Simulation summary

Calculations on Ca4BiAsN in I4mm with r2SCAN+rVV10 yield a N(EF) including spin-orbit coupling of 0.44 per eV per atom. With r2SCAN+rVV10, we obtain for ordered Cd₀.₇₅Zn₀.₂₅Se in #215 a mean linear thermal expansivity at 1000 K of 5.2 10⁻⁶/K and a mean linear thermal expansivity at 1300 K of 5.2 10⁻⁶/K. With HSE06+SOC, we obtain for holes in the valence band of TiZn₂O₄ in #227 a thermoelectric power at 900 K and a carrier density of 1e+18 cm⁻³ of 828 uV/K, a thermoelectric power at 900 K and a carrier density of 1e+19 cm⁻³ of 630 uV/K, a thermoelectric power at 900 K and a carrier density of 1e+20 cm⁻³ of 433 uV/K and a thermoelectric power at 900 K and a carrier density of 1e+21 cm⁻³ of 245 uV/K. With r2SCAN+rVV10, we obtain for DyBaRbBr₆ in #163 (remark: 4f levels left out) a computed electronic band gap of 4.97 eV. With DFT (r2SCAN), we obtain for RuAg₂Sr₂O₆ in #12 a Curie point temperature of 34 K, a mean-field estimate of the ordering temperature of 46 K, a Curie-Weiss temperature θCW of 46 K and an energy span of the magnon dispersion of 19 meV. With DFT (r2SCAN), we obtain for Ga₂Nb₄CN in #164 a number of electrons in occupied 2p states per C atom of 3.1, an occupied C 2p band center relative to the Fermi level of -4.83 eV, a number of electrons in occupied 2p states per N atom of 4.0 and an occupied N 2p band center relative to the Fermi level of -5.99 eV. With hybrid DFT (HSE06), we obtain for Cu₂AuPd₂ in #12 a mean atomic volume of 14.4 Å³/atom. Calculations on Sn₂TiO₄ in #135 with r2SCAN shifted to the HSE06 gap yield a computed onset energy in excess of the band gap Eg of 0.06 eV, a direct absorption onset at α = 10 μm⁻¹ of 2.90 eV, an α_direct at λ = 589 nm of 1.5 per μm and an ideal solar cell efficiency for a 0.5 μm thick absorber with direct absorption only of 17.8 %. With WC, we obtain for a Cr substitutional (Cr_{Au}) in bcc Au (Cr doping level: 6.25%) a DOS near EF (about ±0.4 eV) of 0.348 states/eV per atom, a DOS spin polarization near EF of 26.76 %, a total spin magnetic moment of the cell of 4.066 Bohr magnetons and a maximum spin magnetic moment on a single atom of 3.566 Bohr magnetons. With DFT (r2SCAN), we obtain for Ti3Ir2Pd in P4/mmm a net spin moment of 0.23 μ_B/atom. Calculations on Sn₉Ir₄Sc₁₁ in #65 with DFT (r2SCAN) yield a net spin moment of 0.00 μ_B/atom. Calculations on Zr₂Cu₄Se₃S₃ in #8 with PET-OMAD-S+D3(BJ) (machine-learned potential) yield a bulk modulus of 63 GPa. Calculations on ordered Cd₀.₈Hg₀.₂Se in #160 (under 2 GPa pressure) with Stillinger-Weber (force field) yield a lowest Γ-point phonon frequency excluding acoustic modes (imaginary reported as negative) of 35.47 1/cm. With TPSSh, we obtain for ordered Sr₀.₇₅Ca₀.₂₅Se₂ in #3 a computed electronic band gap of 1.36 eV. Calculations on InYAuAg in F-43m with DFT (LDA) yield a mean atomic volume of 19.6 Å³/atom. With DFT (r2SCAN), we obtain for GaAu₂AgSc₄ in #166 a R(450 nm) of 43 %, a R(550 nm) of 39 %, a R(633 nm) of 41 % and a R(650 nm) of 40 %. Calculations on the interface of AlₓGa₁₋ₓSb (x = 0.8125) with InAs₁₋ₓSbₓ (x = 0.3125) (substrate: InAs₀.₆₈₇₅Sb₀.₃₁₂₅(001)) with HSE06+SOC yield a barrier height for electrons going from the first layer to the second layer of -1.288 eV and a computed band gap Eg of the first layer of 1.315 eV. With DFT (r2SCAN), we obtain for Ga₂CuLiSe₄ in #82 (+0.75% [110] uniaxial strain) a computed electronic band gap of 1.35 eV. With DFT-PBEsol, we obtain for B1 SrO (-0.5% [110] uniaxial strain) a lowest Γ-point phonon frequency excluding acoustic modes (imaginary reported as negative) of 201.3 1/cm. With hybrid DFT (HSE06), we obtain for Mn₃ZnCu₂O₈ in #212 a computed minimum direct band gap of 1.01 eV. With DFT (LDA), we obtain for Ni₃Sb in #194 a mean atomic volume of 12.2 Å³/atom. Experimentally, Ni3Sb (Pmmn) has a volume of 13.02 Å³/atom (diffraction). Calculations on tetragonal NbYO₄ with DFT (LDA) (remark: doubtful: it includes the strain energy of another functional's geometry) yield a formation energy from the elements of -3.58 eV per atom. Calculations on ZnCo₂C in #160 with DFT (r2SCAN) yield an average Bader charge of Co of 0.38 e, an average Bader charge of Zn of 0.15 e and an average Bader charge of C of -0.92 e. Calculations on V(C₄O₄)(OH)·3H₂O in #2 with r2SCAN+U+rVV10 yield a formation energy from the elements of -1.08 eV per atom. With DFT (r2SCAN), we obtain for eta-carbide-type Fe₃Mo₃N a mean atomic volume of 12.4 Å³/atom. Calculations on CaNbO4 in P21/c with hybrid DFT (HSE06) yield a static relative permittivity of 37.1. With hybrid DFT (HSE06), we obtain for Na₂HfO₆H₆ in #148 an ε_inf of 2.50, a n of 1.58, a refractive index anisotropy (Δn) of 0.022, a reflectance R (hν < Eg) of 0.051 and an electronic polarizability αe of 11.3 Å³ per formula unit. Calculations on HfGeTe in P4/nmm with r2SCAN+SOC (remark: The undoped crystal's own electrons and holes change the coefficient by 10 μV/K or more up to 10²¹ per cm³ at 300 K, up to 10²¹ at 600 K and up to 10²¹ at 900 K, and the second set's often at heavier doping and lower temperature too. Those values, of which some even have their sign reversed, hang on the overlap, and on giving electrons and holes the same relaxation time. r2SCAN can close a real gap. HSE06 gives these bands no gap) yield an intrinsic electrical conductivity in the a direction divided by the relaxation time at 300 K of 360 ×10¹⁸ per Ω m s, an intrinsic electrical conductivity in the a direction divided by the relaxation time at 600 K of 360 ×10¹⁸ per Ω m s, an intrinsic electrical conductivity in the a direction divided by the relaxation time at 900 K of 360 ×10¹⁸ per Ω m s, a relaxation-time-normalized electrical conductivity of the undoped crystal parallel to the c axis at 300 K of 19 ×10¹⁸ per Ω m s, a relaxation-time-normalized electrical conductivity of the undoped crystal parallel to the c axis at 600 K of 19 ×10¹⁸ per Ω m s and a relaxation-time-normalized electrical conductivity of the undoped crystal parallel to the c axis at 900 K of 19 ×10¹⁸ per Ω m s. With DFT (r2SCAN), we obtain for UGe₃ in #12 a maximum on-site magnetic moment of 2.14 Bohr magnetons, a magnetization of 0.00 T, an absolute DOS spin polarization at EF of 0.00 % and an energy change from FM to the most stable non-FM ordering of -17.9 meV per magnetic atom. Calculations on In at the Ta position (In_{Ta}) in a-O₀.₇₁₄₃Ta₀.₂₈₅₇ (site-averaged) with hybrid DFT (HSE06) (remark: this method failed its lab check; a learned potential made the glass) yield an Anderson effective correlation energy U for the -3 charge state of -0.86 eV. With r2SCAN with HSE06's shift, we obtain for amorphous Zr57Ba33Ti10 oxide (remark: a learned potential made the glass) a computed optical band gap (Tauc) of 4.903 eV and a refractive index at 633 nm of 2.012. With PET-MAD-S 1.6 (machine-learned potential), we obtain for SrCaBi2O6 in R3 (-0.75% biaxial strain in the (10-10) plane) a total energy per atom referenced to zero strain of 0.802 meV per atom and a direction-averaged in-plane stress σip (positive for tension) of -1.118 GPa.